Calculated properties

Ra2AcNbO6 (space group R-3)
functional: HSE06
volume per atom: 17.2 Å³ per atom

Zn4RbAs3 (space group P4/mmm, #123)
functional: HSE06
formation energy per atom: -0.39 eV atom⁻¹

Be2CsF5 (space group P31m, #157)
functional: PBE
volume per atom: 16.3 Å³ per atom
experiment: Be2CsF5 (P4132): volume = 15.62 Å³/atom (diffraction)

SnLaSbO6 (space group P312, #149)
functional: HSE06
volume per atom: 14.2 Å³ per atom